At the mBEEF level, TiFeRhGe [F-43m] shows a volume of 13.1 Å^3/atom.

At the r²SCAN+rVV10 level, θ-aluminum oxide shows a magnetization M of 0.00 μB per atom.

At the r2SCAN meta-GGA level, VFePd₂ [P4/mmm] shows an electric field gradient (EFG) Vzz at vanadium nuclei of -1.47 ×10²¹ V/m², an asymmetry parameter η of the V EFG tensor of 0.00, an abs(CQ) for V of 1.84 MHz, a highest zero-field quadrupole resonance frequency of the V nuclei of 0.395 MHz, an electric field gradient (EFG) Vzz at iron nuclei of 1.57 ×10²¹ V/m² and an asymmetry parameter η of the Fe EFG tensor of 0.00.

At the HSE06 hybrid DFT level, IrSi3P2 [P1] shows an ε_inf of 13.8, a n of 3.72, a linear birefringence of 0.184, a sub-bandgap reflectance of 0.332 and an optical polarizability of 19.4 Å³ per formula unit.

At the r²SCAN+rVV10 level, La4Bi2SbP [P2/m] shows a compression modulus of 59 GPa.

At the r2SCAN meta-GGA level, Rh₇Ir [Fm3̄m] shows a volume of 13.8 Å^3/atom.

According to SevenNet-0 (machine-learned potential), Rb₄MgP₂ [R3̄m] (at the lattice parameters of Rb₄CdP₂) (remark: without LO-TO splitting) has a maximum zone-center phonon frequency (no LO-TO splitting) of 426 cm^-1.

According to r²SCAN+rVV10, C₂H₅N₃O₄S₂ [P2₁2₁2₁] has a volume of 10.5 Å^3/atom. Measurements on it find a volume of 10.85 Å³/atom (120 K, diffraction).

At the r2SCAN meta-GGA level, BiInF6 [R-3] shows a modulus of rigidity (G) of 13.4 GPa, a modulus of elasticity of 28.4 GPa, a Poisson ratio (ν) of 0.06, a volumetric mass density of 5.37 g cm⁻³, a bulk modulus of 6.2 GPa and an AU of 8.9.

At the r2SCAN meta-GGA level, Mg₆PtAu₁₂ [R3̄] shows a DOS at the Fermi level of 0.27 per eV per atom.

According to r²SCAN with HSE06 band edges, gallium-site cobalt (CoGa) in indium gallium zinc oxide [R3m] (optimal growth conditions for forming the defect) has a formation energy at the VBM for charge state +2 of -0.79 eV, a formation energy at the VBM for charge state +1 of -0.34 eV, a formation energy at the VBM for charge state 0 of 0.84 eV and a formation energy at the VBM for charge state -1 of 3.33 eV.

At the DFT (PBEsol) level, the (001) face of Co₈Cu [I4/mmm] (7.0 Å slab) shows a calculated VBM–CBM gap of 0.00 eV.